Simulation summary

Formula & Symmetry & Case & Method & Remark & Result & measured \\
\hline
cadmium monosulfide (CdS) & P63mc, no. 186 & S-on-Cd antisite (SCd), Wyck. 2b, frac. coords. 1/3 2/3 0.25 & r2SCAN+rVV10 with HSE06 band edges & - & E(-/2-) - E_VBM 1.91 eV; E_CBM - E(-/2-) 0.27 eV & - \\
double perovskite NbLuCa2O6 & - & (11-3) surface plane & DFT-r2SCAN & - & E_surf 1.30 J m⁻² & - \\
ordered Sb2S0.5Se2.5 & C2/m, no. 12 & - & DFT-PBEsol & - & theoretical VBM–CBM gap 0.00 eV & - \\
thallous telluride (Tl2Te) & P-3m1, no. 164 & +4.5% (0001) biaxial strain, out-of-plane dimension fixed & r2SCANh & - & theoretical VBM–CBM gap 0.85 eV & - \\
CuYF5 & C2/c, no. 15 & - & DFT-r2SCAN & - & linear pressure coefficient of E_g -14.4 meV/GPa; theoretical derivative of the band gap with respect to ln V 1.16 eV; theoretical change in the smallest direct energy gap per unit volumetric strain 1.11 eV; volume dependence of the magnetic moment, ∂ln m/∂ln V 0.05; inverse volume compressibility 80.8 GPa & - \\
arsenopyrite-type RuSbS & - & (100) surface plane, top layer Sb, then Ru, from the bulk band edges & DFT-HSE06 & - & surface ionization potential 5.21 eV & - \\
Sn6Au4K & Fddd, no. 70 & - & DFT-r2SCAN & - & real part of the relative permittivity at 633 nm -9.5; dielectric loss factor ε″ at 633 nm wavelength 25 & - \\
Ga2CuLu & Cmcm, no. 63 & - & DFT-r2SCAN & - & ħω_p 4.59 eV; rms band velocity at the Fermi level 6.09 ×10⁵ m/s; figure of merit ρ_0λ 15.6 ×10⁻¹⁶ Ω m²; minimum unscreened plasma frequency 4.31 eV; highest plasma frequency ω_p in any direction 5.12 eV; product of bulk resistivity and mean free path (ρ_0λ) along the optimal axis 12.4 ×10⁻¹⁶ Ω m² & - \\
Rh3Tb2Si5 & C2/c, no. 15 & - & DFT-r2SCAN & metallic, and in good metals electrons carry most of the heat & B/G ratio 2.13; longitudinal sound velocity 5.74 km/s; sound velocity v_T (shear mode) 3.08 km/s; Debye velocity 3.44 km/s; Θ_D 404 K; glass limit of κ_lat 1.0 W/(m·K) & - \\
Zn2Cu3Sr3 & Cmcm, no. 63 & - & DFT-r2SCAN & - & reflectivity (450 nm) 57 %; reflectivity (550 nm) 66 %; reflectivity (633 nm) 68 %; reflectivity (650 nm) 69 % & - \\
ordered Ge0.5Si0.5C & P-4m2, no. 115 & - & DFT (LDA) & - & theoretical lowest direct band-gap energy E_dir 1.830 eV & - \\
Fe2P-type dimanganese phosphide & - & - & DFT-r2SCAN & - & ħω_p 2.53 eV; rms band velocity at the Fermi level 2.55 ×10⁵ m/s; figure of merit ρ_0λ 21.7 ×10⁻¹⁶ Ω m²; minimum unscreened plasma frequency 2.44 eV; highest plasma frequency ω_p in any direction 2.69 eV; product of bulk resistivity and mean free path (ρ_0λ) along the optimal axis 19.4 ×10⁻¹⁶ Ω m² & - \\
U2MoWN8 & I4/mmm & - & DFT-PBEsol & - & average DOS within approximately ±0.4 eV of the Fermi level 0.521 states/eV per atom; highest Gamma-point phonon wavenumber of the calculated cell 718.6 1/cm & - \\
Ti2PbSrO6 & Amm2, no. 38 & - & DFT-r2SCAN & - & electric field gradient (EFG) V_zz at strontium nuclei 3.14 ×10²¹ V/m²; η of the EFG at Sr 0.20; size of the Sr NMR quadrupolar coupling C_Q 23.1 MHz; highest Sr NQR frequency 3.84 MHz; electric field gradient (EFG) V_zz at lead nuclei -10.3 ×10²¹ V/m²; η of the EFG at Pb 0.15 & - \\
Al3Pd2La5 & Cmcm, no. 63 & - & DFT-r2SCAN & - & cell volume per atom 27.2 Å³/atom & - \\
CuLaBaO4 & I4mm, no. 107 & - & DFT-r2SCAN & - & shortest Cu–O bond length 1.96 angstrom; shortest La–O bond length 2.40 angstrom; shortest Ba–O bond length 2.57 angstrom & - \\
Pb2BO3Br & P321, no. 150 & hole carriers & HSE06+SOC & - & Seebeck coefficient (1e+18 cm⁻³ doping, 900 K) 782 uV/K; Seebeck coefficient (1e+19 cm⁻³ doping, 900 K) 583 uV/K; Seebeck coefficient (1e+20 cm⁻³ doping, 900 K) 385 uV/K; Seebeck coefficient (1e+21 cm⁻³ doping, 900 K) 191 uV/K & - \\
Ir6W & P63/m, no. 176 & - & DFT-r2SCAN & - & modulus of rigidity 158 GPa; Young's modulus of elasticity 414 GPa & - \\
carbon dioxide-III & - & P = 6 GPa & HSE06+D3 & - & longest O bond length in the first coordination shell 1.159 angstrom; volumetric strain -26.53 % & - \\
FeB-type lanthanum monosilicide & Pnma, no. 62 & - & DFT-r2SCAN & - & unit-cell edge length a 8.505 angstrom; unit-cell edge length b 4.011 angstrom; lattice parameter c 6.074 angstrom & a = 8.392, b = 3.999, c = 6.062 Å (X-ray diffraction, on the paper's own axes) \\
Sn(PO4)F & Pnma & electrons & r2SCAN+SOC & - & maximum power factor per unit relaxation time (PF/τ) at 300 K 3.0 ×10¹⁰ W/(m K² s); maximum power factor per unit relaxation time (PF/τ) at 600 K 8.3 ×10¹⁰ W/(m K² s); maximum power factor per unit relaxation time (PF/τ) at 900 K 15 ×10¹⁰ W/(m K² s) & - \\
Au(111)/ZnP2(001) & - & - & r2SCAN+rVV10 & - & shortest nearest-neighbor distance across the interface 2.39 angstrom; interface dipole Δ 0.766 eV & - \\
AmPuRa2O6 & Fm-3m, no. 225 & - & DFT-r2SCAN & - & theoretical VBM–CBM gap 0.16 eV & - \\
Cu3PSe3S & Cm & - & HSE06+SOC & - & undoped electrical conductivity over relaxation time along the best-conducting direction at 600 K 0.00013 ×10¹⁸ per Ω m s; undoped electrical conductivity over relaxation time along the best-conducting direction at 900 K 0.0093 ×10¹⁸ per Ω m s; undoped σ/τ along the second-best conducting axis at 600 K 9.7e-05 ×10¹⁸ per Ω m s; undoped σ/τ along the second-best conducting axis at 900 K 0.0080 ×10¹⁸ per Ω m s; relaxation-time-normalized conductivity at 600 K (undoped, third-highest principal value) 6e-05 ×10¹⁸ per Ω m s; relaxation-time-normalized conductivity at 900 K (undoped, third-highest principal value) 0.0050 ×10¹⁸ per Ω m s & - \\